DFT results

Experiment gives TlPbI3 (Cmcm) a volume of 40.81 Å³/atom (diffraction). Within AM05, TlPbI3 [Cmcm] is found to have an average volume per atom of 40.5 A^3/atom. Within PBEsol, Zn7Se6Te [R3m] is found to have an average volume per atom of 23.2 A^3/atom. Within r²SCAN, ScTi3Mn4 [Im-3m] is found to have an average volume per atom of 16.0 A^3/atom. In experiments on unstrained TiO2 (I41/amd), the volume is 12.01 Å³/atom (diffraction). anatase TiO2 (+1.5% [100] uniaxial strain) was studied in r²SCAN, where its average volume per atom equals 11.4 A^3/atom. Nb6InSn [Amm2] was studied in r²SCAN, where its average volume per atom equals 18.8 A^3/atom. Within PBEsol, Co2ZnSi [P4/mmm] is found to have an average volume per atom of 10.8 A^3/atom. Within GAM, AuAg6In2 [C2/m] is found to have an average volume per atom of 19.9 A^3/atom. YBi2NiO6 [R3] was studied in r2SCAN+U, where its average volume per atom equals 13.9 A^3/atom. Experiment gives Na2ZnBr4 (Pnma) a volume of 29.81 Å³/atom (diffraction). Na2ZnBr4 [Pnma] was studied in r2SCAN+rVV10, where its average volume per atom equals 28.7 A^3/atom. Within r²SCAN, La6PdAg5 [Cmmm] is found to have an average volume per atom of 27.2 A^3/atom. Na2SrSnSe4 [I-42m] was studied in rMS-RPBEl, where its average volume per atom equals 30.9 A^3/atom. Experiment gives NbIrGe (Pnma) a volume of 15.52 Å³/atom (diffraction). NbIrGe [P-42m] was studied in r²SCAN, where its average volume per atom equals 18.3 A^3/atom. Within MACE-MPA-0 (machine-learned potential), BaV2O6 [C2/m] is found to have an average volume per atom of 19.1 A^3/atom. Experiment gives Bi2S3 (Pnma) a volume of 25.11 Å³/atom (diffraction). Bi2S3 [Pccn] was studied in PBEsol, where its average volume per atom equals 27.2 A^3/atom. Within PET-MAD-S 1.6 (machine-learned potential), Hf3NbPd8 [Immm] is found to have an average volume per atom of 16.5 A^3/atom. Within r²SCAN, Zr3IrAl3 [Cmcm] is found to have an average volume per atom of 18.6 A^3/atom. Within r2SCAN+U, HgV4O10 [C2/m] is found to have an average volume per atom of 13.0 A^3/atom. Within r²SCAN, Mg7Ni3O10 [Fdd2] is found to have an average volume per atom of 9.4 A^3/atom. PuGa2 [P6/mmm] (+1.5% equibiaxial strain in (11-20)) was studied in SevenNet-l3i5 (machine-learned potential), where its average volume per atom equals 21.0 A^3/atom. HfAuCuIn [F-43m] was studied in HSE06, where its average volume per atom equals 17.7 A^3/atom. Experimentally, TiNi3 (P63/mmc) has a volume of 11.67 Å³/atom (diffraction). L12 TiNi3 [Pm-3m] was studied in LDA, where its average volume per atom equals 10.9 A^3/atom. NaCuHgSiS4 [I-4] was studied in mBEEF, where its average volume per atom equals 21.6 A^3/atom. Ca3Co2Cu2P4 [P-3m1] was studied in r²SCAN, where its average volume per atom equals 17.3 A^3/atom. MnInTeO6 [Pc] was studied in r2SCAN+U, where its average volume per atom equals 11.6 A^3/atom.